Computed values

LaIr2 (Fd-3m) was studied in PBE, where its atomic volume equals 19.3 Å3/atom. Measurements on it find a volume of 18.92 Å³/atom (diffraction). WTaNb2C4 (tungsten tantalum niobium carbide) (P4/mmm) was studied in r2SCAN, where its atomic volume equals 11.0 Å3/atom. AuAg2Pd intermetallic (P-6m2) was studied in PET-OMat-S (machine-learned potential), where its atomic volume equals 17.2 Å3/atom. Within r2SCAN, Be2(BO3)F (R-3c) is found to have an atomic volume of 10.1 Å3/atom. When it is measured, the volume is 10.16 Å³/atom (153 K, diffraction). Zr3Cd (Pm-3m) was studied in r2SCAN, where its atomic volume equals 22.1 Å3/atom. Within PBE, marcasite-type OsP2 is found to have an atomic volume of 15.0 Å3/atom. As measured, it has a volume of 14.64 Å³/atom (diffraction). YBr (yttrium bromide) (P4/nmm) was studied in r2SCAN+rVV10, where its atomic volume equals 28.4 Å3/atom. Within r2SCAN+U, Cu2Mg3Co5O10 (copper magnesium cobalt oxide) (P-1) is found to have an atomic volume of 9.6 Å3/atom. Ca3PbSe4 (Pm-3m) was studied in vdW-DF-C09, where its atomic volume equals 26.5 Å3/atom. Within r2SCAN, K2Cu2TeO6 (C2/m) is found to have an atomic volume of 14.3 Å3/atom. sphalerite ZnTe was studied in r2SCAN+rVV10, where its atomic volume equals 28.2 Å3/atom. When ZnTe (F-43m) is measured, the volume is 28.08 Å³/atom (diffraction). La2Ti4O11 (lanthanum titanium oxide) (C2/m) was studied in r2SCAN+U, where its atomic volume equals 12.4 Å3/atom. Within r2SCAN, TlFe4Te5 (C2/m) is found to have an atomic volume of 31.8 Å3/atom. Within PBE, ScGaN2 (scandium gallium nitride) (R-3m) (ε_biax = +1% in the (0001) plane) is found to have an atomic volume of 10.8 Å3/atom. Hg3Ge3Si5O17 (C2) was studied in r2SCAN, where its atomic volume equals 16.4 Å3/atom. Within r2SCAN+rVV10, Nb2VS4 (niobium vanadium sulfide) (Pc) is found to have an atomic volume of 17.3 Å3/atom.